compound, space group, case, functional, remark, result, expt.
Ir₂CuO₆, "P4₂/mnm, no. 136", -, r2SCAN+U, -, resistivity times mean free path along worst axis 89.8 ×10⁻¹⁶ Ω m², -
post-perovskite Fe₂O₃, "Cmcm, no. 63", -, r2SCAN+U, has imaginary modes, most imaginary phonon frequency -91 cm-1; highest phonon frequency 653 cm-1, -
ZnHgSSe, "R3m, no. 160", -, PET-MAD-S 1.6 (machine-learned potential), -, elastic constant C44 19.03 GPa; Poisson's ratio (Hill average) 0.341; longitudinal speed of sound in a polycrystal 3.629 km/s; transverse speed of sound in a polycrystal 1.784 km/s; elastic Debye temperature 205.8 K, -
ScPo (112̄0) surface, "P6₃/mmc, no. 194", t_film = 4.0 Å, PET-MAD-S 1.6 (machine-learned potential), -, surface energy 0.38 J/m², -
SrCu₂B₂O₆, "I4/mcm, no. 140", -, r2SCAN+U, -, Curie Weiss temperature -67 K, -
MnCuBi₂O₆, "C2, no. 5", -, r2SCAN+U, -, bulk over shear modulus 2.76; longitudinal sound speed 4.43 km/s; transverse sound speed 2.19 km/s; mean sound speed 2.46 km/s; Debye temperature 320 K; minimum lattice thermal conductivity 0.94 W/(m K), -
Sr2FeMoO6, P4/mmm, P4/mmm order with 67% unlike pairs, MACE-MPA-0 (machine-learned potential), -, volume 12.9 Å³ per atom, Sr2FeMoO6 (I4/mmm): volume = 12.28 Å³/atom (diffraction)
Au₃Nd₃Sb₄, "I4̄3d, no. 220", -, r2SCAN+rVV10, without LO-TO splitting, top optical phonon 163 cm⁻¹, -
In₃Fe₂Ca, "Cmcm, no. 63", -, r²SCAN, -, field gradient Vzz (Ca) -3.12 ×10²¹ V/m²; field gradient's asymmetry (Ca) 0.28; quadrupole coupling size (Ca) 3.08 MHz; highest NQR line (Ca) 0.654 MHz; field gradient Vzz (Fe) -5.51 ×10²¹ V/m²; field gradient's asymmetry (Fe) 0.05, -
BaGe₃O₄, "P6̄2c, no. 190", +1.6% (101̄0) biaxial strain, PET-OMat-S (machine-learned potential), -, "energy relative to the unstrained cell 2.651 meV/atom; mean in-plane stress, positive in tension 1.260 GPa", -
Na2ZrSe3, C2/m, -, evGW0@r2SCAN, -, calculated band gap 2.54 eV, -
Tl2TiCl6, Fm-3m, -, r2SCAN+rVV10 shifted to the HSE06 gap, -, refractive index at long wavelengths 2.14; electronic permittivity 4.58; refractive index at 589 nm 2.26; Abbe number 12; onset of direct absorption at 1 per μm 3.39 eV; calculated onset above band gap 0.39 eV, -
Ir2S3, R-3c, -, r²SCAN, -, "electrons per atom (filled shells, Ir 5d) 7.6; band centre from the valence band top (filled shells, Ir 5d) -2.94 eV; electrons per atom (filled shells, S 3p) 4.4; band centre from the valence band top (filled shells, S 3p) -4.57 eV", -
B4N3P, Pm, -, PET-MAD-S 1.6+D3(BJ) (machine-learned potential), -, energy of formation -0.67 eV per atom, -
HfO₂(100) [Pca2₁] grown on CaMnO₃(010) [Pnma], -, -, r2SCAN+rVV10, -, work of separation 2.70 J/m²; shortest distance across 1.87 Å; interface dipole -1.04 eV, -
PbMgCs₂S₄, "I4̄2m, no. 121", -, SevenNet-l3i5 (machine-learned potential), -, volume 32.5 Å³ per atom, -
SrCu2GeS4, C2, -, r²SCAN, -, energy above hull 38 meV/atom; cohesive energy 4.07 eV/atom; density 4.07 g/cm³, SrCu2GeS4 (trigonal): density = 4 g/cm³ (directly measured density)
Pd8InSe2, Cm, -, r²SCAN, -, volume 16.2 Å³ per atom, -
MgZr2C, P63/mmc, -, r²SCAN, -, unscreened plasma energy of free electrons 3.62 eV; least unscreened plasma energy over polarisations 2.46 eV; lowest plasmon 6.12 eV; plasmonic quality −ε1/ε2 at 633 nm 0.25; sunlight absorbed by an opaque piece 48 %; daylight through a 10 nm film 45 %, -
Ga₅AlPBi₅, "P3m1, no. 156", -, r²SCAN, -, volume 30.0 Å³ per atom, -
Na2LiGaI4, P2/m, -, r2SCAN+rVV10 shifted to the HSE06 gap, -, refractive index at long wavelengths 2.10; electronic permittivity 4.40; refractive index at 589 nm 2.20; birefringence at long wavelengths 0.031; birefringence at 589 nm 0.040; Abbe number 15, -
CO₂Cl₂, "C2/m, no. 12", -, r2SCAN+rVV10, -, volume 19.4 Å³ per atom, -
Ag(111) [Fm3̄m] grown on Ca₂ZnN₂(001) [I4/mmm], -, -, r2SCAN+rVV10, -, shortest distance across 2.54 Å; interface dipole 2.31 eV, -
C10H10BrClN2OS, P-1, -, r2SCAN+rVV10, -, elastic constant (C44) 3.5 GPa; elastic constant (C55) 5.3 GPa; elastic constant (C66) 7.1 GPa; elastic constant (C14) 0.1 GPa; elastic constant (C15) 0.9 GPa; elastic constant (C16) 0.7 GPa, -
BiInO₄, "P2/c, no. 13", "N(O) (next to 2 Bi and 1 In), sublattice concentration 1/16", r2SCAN+rVV10, -, substitution energy 4.33 eV, -
LiCl·2H₂O, "P2₁/c, no. 14", -, HSE06, -, calculated least direct gap 6.80 eV; calculated band gap with spin-orbit coupling 6.78 eV, -
Sb2S3, C2/m, "Mn on Sb's site, site 4i at 0.13 0 0.49", HSE06, -, transition level above valence band (0/-1) 0.25 eV; transition level below conduction band (0/-1) 1.36 eV, -
"amorphous Al-Hf-La-O-N (cation ratio Al:Hf:La = 56:29:15, N/(N+O) = 0.13)", -, -, r2SCAN+rVV10, a learned potential made the glass, harmonic heat capacity (500 K) 0.489 J/(g K); harmonic heat capacity (600 K) 0.510 J/(g K), -
C₆H₇NO₃, "P2₁/m, no. 11", -, r2SCAN+rVV10, -, elastic constant (C11) 35.0 GPa; elastic constant (C12) 3.7 GPa; elastic constant (C13) 14.9 GPa; elastic constant (C22) 23.1 GPa; elastic constant (C23) 6.0 GPa; elastic constant (C33) 42.0 GPa, -
TlK₅Br₆, "C2/m, no. 12", -, r2SCAN + spin-orbit coupling, -, r2SCAN gap with the coupling 4.24 eV, -
CdSnTe₂, "P3m1, no. 156", +1.5% (0001) biaxial strain, r2SCAN+rVV10, without LO-TO splitting, top optical phonon 173 cm⁻¹, -
Ag₂BaTe₂O₈ (100) surface, "C2, no. 5", -, r²SCAN, perhaps lowered by a distortion, surface energy 0.43 J/m², -